Simulation summary

WC on top of 6H-SiC(000-1) by r2SCAN with HSE06 band edges (remark: this method failed its lab check) -> barrier height ΦBn 0.66 eV, barrier height ΦBp 2.25 eV [lab value: WC on SiC (6H): Schottky barrier for electrons = 0.79 eV (n-type, contact deposited at 900 C), Schottky barrier for holes = 1.81 eV (p-type, contact deposited at 900 C)]
cubic Sr2TiIrO6 (space group Fm-3m) by r2SCAN -> average QTAIM atomic volume of Sr 15.6 Å^3, average QTAIM atomic volume of Ti 6.7 Å^3, average QTAIM atomic volume of Ir 11.4 Å^3, average QTAIM atomic volume of O 11.9 Å^3
Zr4HfCrN6 (space group C2/m) by PBEsol+DMFT -> calculated energy gap 0.0 eV
Rb2CdF2Cl2 (space group I4/mmm) by BEEF-vdW -> atomic volume 26 A^3/atom
CaSe(100) with a Rb2HgO2(001) overlayer by r2SCAN+rVV10 -> work of separation (WoS) 0.494 J m-2, minimum atom–atom distance between film and substrate 2.64 angstrom, interface dipole potential step ΔV -3.75 eV
monoclinic K2LaYO4 (space group P2/m) by r2SCAN -> calculated minimum direct band gap 4.043 eV
cubic YbSn3 (space group Pm-3m), 119Sn Mössbauer effect by r2SCAN -> Sn isomer shift relative to CaSnO3 or SnO2 2.51 mm/s, Sn quadrupole splitting -1.19 mm/s, electric field gradient Vzz at Sn 14.3 ×10²¹ V/m², ηQ(Sn) 0.00
matlockite (PbClF) (space group P4/nmm) by r2SCAN -> Fröhlich coupling constant α for electrons 2.98, electron polaron binding energy 95 meV, electron effective mass including polaronic renormalisation 0.84 m0, mean LO phonon frequency ωLO 31 meV
monoclinic GdCI (space group C2/m) by r2SCAN+rVV10 -> electronic DOS at the Fermi energy 0.21 per eV per atom
monoclinic CaZnP (space group C2/m) by r2SCAN -> vibrational free energy at 50 K 34 meV/atom, vibrational free energy at 100 K 31 meV/atom, vibrational free energy at 200 K 15 meV/atom, vibrational free energy at 298 K -12 meV/atom, vibrational free energy at 600 K -137 meV/atom, vibrational free energy at 1000 K -363 meV/atom
rhombohedral La8As3PS4 (space group R-3m) by r2SCAN+rVV10 -> atomic volume 27 A^3/atom
cubic ScCo3B (space group Pm-3m) by PBEsol -> bulk modulus K 204 GPa
rhombohedral Y6WO12 (space group R-3), nitrogen dopant on an oxygen site, site 18f at 0.04 0.18 0.89, in the growth that favours it most by r2SCAN with HSE06 band edges -> defect formation energy at the valence band maximum (q = +3) -1.41 eV, defect formation energy at the valence band maximum (q = +2) -0.79 eV, defect formation energy at the valence band maximum (q = -1) 3.84 eV
tetragonal CaN2 (space group I4/mmm) by HSE06 -> maximum hole effective mass over all directions 1.5 m0, hole DOS mass mdh 2.2 m0, effective valence band density of states (300 K) 8.3e+19 cm^-3
monoclinic SrFeF5 (space group P21/c) by r2SCAN+U -> enthalpy of formation -3.3 eV/atom
monoclinic BaCrWO6 (space group C2) by r2SCAN+U shifted to the HSE06 gap -> refractive index in the long-wavelength limit 2.08, clamped-ion dielectric permittivity ε(∞) 4.33, real refractive index (589 nm) 2.19, optical anisotropy Δn in the long-wavelength limit 0.213, optical birefringence at 589 nm 0.297, optical absorption edge at 1 μm⁻¹ (direct transitions only) 2.74 eV
tetragonal Rb3Cd2F7 (space group I4/mmm) by r2SCAN shifted to the HSE06 gap -> ordinary-ray index of refraction at a wavelength of 589 nm 1.48, index of refraction along c at a wavelength of 589 nm 1.49
β-MoB2, at 300 K by r2SCAN -> median mean free path (MFP) of heat-conducting phonons 290 nm, median group velocity of heat-carrying phonons 5.1 km/s, median relaxation time of heat-carrying phonons 55 ps
orthorhombic NbIrSi (space group Pnma) by HSE06 + spin-orbit coupling -> ratio of electrical conductivity to relaxation time at 300 K without doping 61 ×10¹⁸ per Ω m s, ratio of electrical conductivity to relaxation time at 600 K without doping 63 ×10¹⁸ per Ω m s, ratio of electrical conductivity to relaxation time at 900 K without doping 64 ×10¹⁸ per Ω m s
tetragonal Cr3Hf4 (space group I4/mmm) by r2SCAN -> density of states within about 0.2 eV of the Fermi energy 1.048 states/eV per atom, spin polarisation in the vicinity of the Fermi level -3.49 %, highest spin moment of any atom 2.835 μ_B
hexagonal CsNbTe3 (space group P63mc) by r2SCAN with spin-orbit coupling -> r2SCAN mean spin splitting at EF 27 meV
rhombohedral CaIrGaZn (space group R3m) by PBEsol -> mean ρ0 × λ over crystal directions 13.88 10⁻¹⁶ Ω m², in-plane ρλ product 10.44 10⁻¹⁶ Ω m², ρλ figure of merit for c-axis transport 40.62 10⁻¹⁶ Ω m², Poisson's ratio (Voigt–Reuss–Hill average) 0.347, vL (polycrystal) 3.724 km/s, transverse sound velocity vt of the polycrystalline aggregate 1.803 km/s
glaserite-type K3YV2O8, conduction-band electrons by r2SCAN + spin-orbit coupling -> Seebeck coefficient α for a doping density of 1e+18/cm³ at 900 K -772 μV/K, Seebeck coefficient α for a doping density of 1e+19/cm³ at 900 K -574 μV/K, Seebeck coefficient α for a doping density of 1e+20/cm³ at 900 K -377 μV/K, Seebeck coefficient α for a doping density of 1e+21/cm³ at 900 K -186 μV/K
In2SnBi2 (space group C2/m) by rev-vdW-DF2 (remark: without LO-TO splitting) -> highest-frequency Γ mode without LO–TO splitting 102 1/cm
Al (space group Im-3m) by PBEsol -> atomic volume 17 A^3/atom [lab value: Al (Fm-3m): volume = 16.41 Å³/atom (diffraction)]
triclinic C10H12O8 (space group P-1) by rVV10 (remark: doubtful: the cell isn't fully relaxed) -> calculated energy gap 2.9 eV
tetragonal CaMg3SiN4 (space group I41/a), calcium-site vacancy by HSE06 (remark: further charges may be stable) -> E(1-/2-) - E_VBM 0.86 eV, E_CBM - E(1-/2-) 2.85 eV
SnS2 (space group P-3c1) by HSE06 -> calculated smallest direct gap 2.42 eV, bandgap calculated with spin–orbit coupling (SOC) 2.36 eV [lab value: SnS2 (CdI2 type, P-3m1): smallest direct gap = 2.88 eV (single crystal, forbidden direct transitions, optical absorption); SnS2 (CdI2 type, berndtite, P-3m1): band gap = 2.2 eV]
orthorhombic CoPt2Al2 (space group Imm2), on the lattice of CoAg2Al2 by mBEEF -> net spin moment 0.3 μB per atom
cubic Ca4TeO3 (space group Pm-3m) by LDA -> effective mass of electrons 0.44 m0
rhombohedral KAmPo2 (space group R-3m) by r2SCAN+rVV10 -> atomic volume 39 A^3/atom
spinel ZnGa2O4(311) slab by r2SCAN (remark: may be polar) -> surface energy per unit area 1.6 J m-2